At the r2SCAN meta-GGA level, monoclinic Ba2Yb(BO3)2Cl (P21/m) shows a modulus of rigidity of 33.8 GPa, an elastic modulus (E) of 88.4 GPa, a Poisson's ratio of 0.31, a theoretical density of 5.29 g/cc, an incompressibility K of 71.9 GPa and a universal anisotropy factor AU of 1.7.

At the r2SCAN meta-GGA level, SrLaB12 (Fm-3m) shows a modulus of rigidity of 131 GPa, an elastic modulus (E) of 313 GPa, a Poisson's ratio of 0.19, a theoretical density of 4.09 g/cc, an incompressibility K of 168 GPa and a universal anisotropy factor AU of 1.1.

At the r2SCAN meta-GGA level, tetragonal MgHf2Ni9 (P4/mmm) shows a modulus of rigidity of 91.8 GPa, an elastic modulus (E) of 235 GPa, a Poisson's ratio of 0.28, a theoretical density of 10.2 g/cc, an incompressibility K of 180 GPa and a universal anisotropy factor AU of 0.48.

According to r2SCAN meta-GGA, CaV2Ir2 (I4/mmm) has a modulus of rigidity of 55.8 GPa, an elastic modulus (E) of 149 GPa, a Poisson's ratio of 0.33, a theoretical density of 9.61 g/cc, an incompressibility K of 147 GPa and a universal anisotropy factor AU of 0.01.

At the r2SCAN meta-GGA level, monoclinic Sc4CTe2Se (P2/m) shows a modulus of rigidity of 57.0 GPa, an elastic modulus (E) of 140 GPa, a Poisson's ratio of 0.23, a theoretical density of 5.27 g/cc, an incompressibility K of 86.0 GPa and a universal anisotropy factor AU of 0.15.

At the r2SCAN meta-GGA level, HfZr9Sn2 (P4/mmm) shows a modulus of rigidity of 42.0 GPa, an elastic modulus (E) of 111 GPa, a Poisson's ratio of 0.32, a theoretical density of 7.56 g/cc, an incompressibility K of 100 GPa and a universal anisotropy factor AU of 2.2.

According to r2SCAN meta-GGA, tetragonal HfTi4N4 (I4/m) has a modulus of rigidity of 139 GPa and an elastic modulus (E) of 351 GPa.

According to r2SCAN meta-GGA, trigonal CaHfTeO6 (P-31c) has a modulus of rigidity of 53.3 GPa, an elastic modulus (E) of 137 GPa, a Poisson's ratio of 0.28, a theoretical density of 6.01 g/cc, an incompressibility K of 92.1 GPa and a universal anisotropy factor AU of 0.84.

According to r2SCAN meta-GGA, cubic CrMnCoGa (F-43m) has a modulus of rigidity of 73.7 GPa, an elastic modulus (E) of 185 GPa, a Poisson's ratio of 0.25, a theoretical density of 7.61 g/cc, an incompressibility K of 124 GPa and a universal anisotropy factor AU of 2.0.

At the r2SCAN meta-GGA level, orthorhombic Pd3Pt (Cmmm) shows a modulus of rigidity of 60.3 GPa, an elastic modulus (E) of 165 GPa, a Poisson's ratio of 0.37, a theoretical density of 14.2 g/cc, an incompressibility K of 204 GPa and a universal anisotropy factor AU of 0.89.

At the r2SCAN meta-GGA level, hexagonal V4InGaC2 (P-6m2) shows a modulus of rigidity of 121 GPa and an elastic modulus (E) of 296 GPa.

At the r2SCAN meta-GGA level, SrCaMg2Ag4 (R-3m) shows a modulus of rigidity of 17.5 GPa, an elastic modulus (E) of 45.3 GPa, a Poisson's ratio of 0.29, a theoretical density of 5.11 g/cc, an incompressibility K of 32.9 GPa and a universal anisotropy factor AU of 0.59.

According to r2SCAN+rVV10, monoclinic Ag2Al2Te3S (C2) has a modulus of rigidity of 17.1 GPa, an elastic modulus (E) of 46.3 GPa, a Poisson's ratio of 0.35, a theoretical density of 5.14 g/cc, an incompressibility K of 51.4 GPa and a universal anisotropy factor AU of 0.96.

According to DFT (PBEsol), Mo2N3 (Cmcm) has a modulus of rigidity of 105 GPa and an elastic modulus (E) of 279 GPa.

At the r2SCAN+U level, NiP2O7 (P21) shows a modulus of rigidity of 54.8 GPa, an elastic modulus (E) of 136 GPa, a Poisson's ratio of 0.24, a theoretical density of 3.41 g/cc, an incompressibility K of 82.9 GPa and a universal anisotropy factor AU of 1.3.

At the r2SCAN+rVV10 level, monoclinic Zn2MnTe3 (Cc) shows a modulus of rigidity of 19.3 GPa, an elastic modulus (E) of 51.1 GPa, a Poisson's ratio of 0.32, a theoretical density of 5.42 g/cc, an incompressibility K of 48.6 GPa and a universal anisotropy factor AU of 0.70.

According to r2SCAN+U, delafossite cuprous ferrite (R-3m) has a modulus of rigidity of 52.6 GPa, an elastic modulus (E) of 142 GPa, a Poisson's ratio of 0.35, a theoretical density of 5.50 g/cc, an incompressibility K of 149 GPa and a universal anisotropy factor AU of 2.6. When it is measured, the density is 5.41 g/cm³ (delafossite) and the bulk modulus is 148 GPa (powder, high-pressure X-ray diffraction).

According to r2SCAN+rVV10, monoclinic Co2MnSe6 (C2/m) has a modulus of rigidity of 17.7 GPa, an elastic modulus (E) of 47.2 GPa, a Poisson's ratio of 0.33, a theoretical density of 6.16 g/cc, an incompressibility K of 43.2 GPa and a universal anisotropy factor AU of 3.8.

According to r2SCAN meta-GGA, cubic Nb7MoC8 (Fm-3m) has a modulus of rigidity of 213 GPa and an elastic modulus (E) of 523 GPa.

According to DFT (PBEsol), orthorhombic CoPd2Se2 (Ibam) has a modulus of rigidity of 52 GPa and an elastic modulus (E) of 140 GPa.

At the r2SCAN+rVV10 level, trigonal Ba3Cu2Zn2As4 (P-3m1) shows a modulus of rigidity of 37.1 GPa, an elastic modulus (E) of 92.2 GPa, a Poisson's ratio of 0.24, a theoretical density of 6.03 g/cc, an incompressibility K of 59.9 GPa and a universal anisotropy factor AU of 0.17.

At the r2SCAN meta-GGA level, orthorhombic CoRu5Al6 (Immm) shows a modulus of rigidity of 112 GPa, an elastic modulus (E) of 283 GPa, a Poisson's ratio of 0.27, a theoretical density of 7.72 g/cc, an incompressibility K of 203 GPa and a universal anisotropy factor AU of 0.23.

According to r2SCAN meta-GGA, monoclinic Ca2Si9B36C (Cm) has a modulus of rigidity of 114 GPa, an elastic modulus (E) of 277 GPa, a Poisson's ratio of 0.22, a theoretical density of 2.50 g/cc, an incompressibility K of 165 GPa and a universal anisotropy factor AU of 0.20.

At the r2SCAN meta-GGA level, trigonal SrMgAu2Ga2 (P-3m1) shows a modulus of rigidity of 34.1 GPa, an elastic modulus (E) of 88.1 GPa, a Poisson's ratio of 0.29, a theoretical density of 8.34 g/cc, an incompressibility K of 67.6 GPa and a universal anisotropy factor AU of 0.68.